DFT results

C24H34O2S2 [P-1] / r2SCAN+rVV10 shifted to the HSE06 gap / refractive index extrapolated to infinite wavelength: 1.74 / optical dielectric constant: 3.03 / real refractive index (589 nm): 1.79 / optical anisotropy Δn in the long-wavelength limit: 0.285 / birefringence value (Δn) at λ = 589 nm: 0.351 / νd: 19
rhombohedral Cs2O(0001) grown on rock-salt MgO(100) / r2SCAN+rVV10 with HSE06 band edges / valence band offset ΔEv (positive if lower in MgO): 3.85 eV / conduction band offset ΔEc (positive if lower in MgO): -0.573 eV
Al1 Cu14 Zn1 [Amm2] / DFT-r2SCAN / number of 3d electrons per copper atom in filled states: 9.8 / Cu 3d-band center vs. EF (occupied states): -3.13 eV / number of 3d electrons per zinc atom in filled states: 10 / Zn 3d-band center vs. EF (occupied states): -7.93 eV / number of 3p electrons per aluminum atom in filled states: 3.0 / Al 3p-band center vs. EF (occupied states): -4.23 eV
B2 CoFe [Pm-3m] / DFT-PBEsol / DOS within ~0.2 eV of EF: 0.796 states/eV per atom / average Fermi velocity: 3.325 10⁵ m/s / degree of spin polarisation around EF: -64.71 % / maximum site-projected spin moment: 2.719 μB [expt.: ordered moment 2.9 μB (for Fe, ordered alloy, neutron diffraction and magnetometer)]
Ag1 Pa1 Rb1 Te3 [P21/m] / r2SCAN+rVV10 / net magnetic moment μ: 0.00 μ_B/atom
Cu1 Nb2 O6 [Pbcn], temperature: 300 K / DFT-r2SCAN / κL: 4.7 W/m·K / isotopically pure κph: 4.7 W/m·K / lattice thermal conductivity at a crystallite size of 100 nm: 3.7 W/m·K / lattice heat diffusivity: 1.7 mm²/s / isochoric heat capacity per unit volume: 2.77 MJ/(m³ K) / heat-capacity-weighted anharmonic linewidth (% of frequency): 1.9
HfTiV2Mo8 [Pmm2] / PET-OMat-S (machine-learned potential) / V/N: 16.9 Å3/atom
cubic PbS(100)/cubic BP(110) / r2SCAN+rVV10 / work per unit area to separate the interface into two free surfaces: 0.592 J m⁻² / shortest interatomic distance across the interface: 1.94 Å / interface dipole barrier: -1.04 eV
hexagonal MgB2(10-11)/orthorhombic Ca2SnO4(111) / r2SCAN+rVV10 (remark: this method failed a lab check: work of separation) / work per unit area to separate the interface into two free surfaces: 1.88 J m⁻²
body-centered tetragonal In(101)/Heusler Co2FeGa(111), coincidence cell 3 / r2SCAN+rVV10 / work per unit area to separate the interface into two free surfaces: 2.96 J m⁻² / shortest interatomic distance across the interface: 2.50 Å / contact potential difference: -0.133 eV
F11 Np2 Sn1 [Ibam] / r2SCAN+U / minimum Sn–F interatomic distance: 2.09 Å / minimum Np–F interatomic distance: 2.18 Å
Au1 Sc1 Y1 [I4mm] / DFT-HSE06 / calculated E_gap: 0.00 eV
Pb1 Se1 [Cmcm] / DFT-HSE06 / calculated Eg^dir: 1.29 eV [expt.: Pb1 Se1 (rocksalt, Fm-3m): smallest direct gap 0.29 eV (300 K)]
cubic GeTe [Fm-3m] / r2SCAN0 / calculated Eg^dir: 0.79 eV
Ge1 P4 Si1 Zn2 [I-4] / AFQMC on cohesion (against r2SCAN) / cohesive energy correction ΔE_coh from AFQMC: 0.05 eV per atom
Ba3 Cl2 Ir1 [C2/m] / r2SCAN+rVV10 / CIE L*: 61 / a*: 2 / CIE b*: -8 / chroma C*: 8
Ag2 Ca1 Cl6 K2 [C2/m] / r2SCAN+SOC / SOC-induced valence-band spin splitting: 0.00 meV / valence-band linear Rashba/Dresselhaus spin-splitting coefficient: 0.00 eV Å / conduction-electron spin splitting: 0.00 meV / conduction-band spin-splitting coefficient α: 0.00 eV Å
Fr4 O8 P2 Pd1 [P-1] / DFT-r2SCAN / energy above hull (E_hull): 0.0 meV atom⁻¹ / ρ_calc: 5.87 g/cc / ΔEf with SOC: -2.134 eV per atom
Rb2 Se4 Sr1 Zn2 [C2/m] / r2SCAN+rVV10 / mean Bader basin volume V_Bader of Rb: 29.0 Å^3 / mean Bader basin volume V_Bader of Sr: 18.7 Å^3 / mean Bader basin volume V_Bader of Zn: 14.8 Å^3 / mean Bader basin volume V_Bader of Se: 38.1 Å^3
Ga1 Mg1 S4 Sc1 [Pnma], without spin polarization / DFT-r2SCAN / V/N: 20.8 Å3/atom
ordered MnSi1.5Ge0.5 [Amm2] / DFT-r2SCAN / net magnetic moment μ: 0.33 μ_B/atom
Ag1 Nb3 O8 [C2/c] / r2SCAN+D3(BJ) / formation energy: -2.56 eV per atom
defect chalcopyrite CdAl2Se4 [I-4] / DFT-r2SCAN / V/N: 26.0 Å3/atom [expt.: volume 25.20 Å³/atom (diffraction)]
Al6 Cu1 Ga2 [Immm] / DFT-r2SCAN / D(EF): 0.26 per eV per atom
Al5 Pt1 Zr1 [P4/mmm] / DFT-r2SCAN / mean Bader basin volume V_Bader of Zr: 16.3 Å^3 / mean Bader basin volume V_Bader of Pt: 38.2 Å^3 / mean Bader basin volume V_Bader of Al: 13.1 Å^3
Ga1 Ir1 Ru1 Ti1 [F-43m], temperature: 300 K / DFT-r2SCAN / 3rd-order/2nd-order force ratio in percent for thermal displacements with classical statistics: 11 / percentage contribution of four-phonon processes to the scattering of heat-carrying phonons: 5 / off-diagonal contribution to lattice thermal conductivity in percent: 0.00
Ce3 In1 Pb2 Pt2 Rh1 [Amm2] / DFT-r2SCAN / EFG tensor eigenvalue Vzz for Rh: 6.29 ×10²¹ V/m²
C2 Tc1 U1 [Pnma], under +1.5% shear between [001] and [100] / DFT-PBEsol / calculated E_gap: 0.00 eV
C5 N1 Zr6 [C2/m] / DFT-r2SCAN / G-modulus: 183 GPa / elastic modulus: 436 GPa / Poisson's ratio: 0.19 / ρ_calc: 6.66 g/cc / bulk modulus (K): 237 GPa / universal elastic anisotropy (AU): 0.00
ordered ferroelectric Hf0.5Zr0.5O2, hydrogen diffusing interstitially, +1 charge state / DFT-r2SCAN (remark: this method missed its lab check) / energy barrier for diffusion within the (0 1 0) plane: 0.83 eV
Al4 Ba1 O7 [Pnma], oxygen vacancy, Wyckoff position 8d at (0.11, 0.61, 0.65) / r2SCAN with HSE06 band edges (remark: further charges may be stable) / trap level Et − Ev (2+/0): 3.91 eV / trap depth Ec − Et (2+/0): 2.12 eV
hexagonal CdTe, under +1.5% shear between [0001] and [11-20] / GLLB-SC / mh* (harmonic average over directions): 0.235 m₀ [expt.: unstrained CdTe (zincblende, F-43m): hole mass 0.66 m_e (77 K)]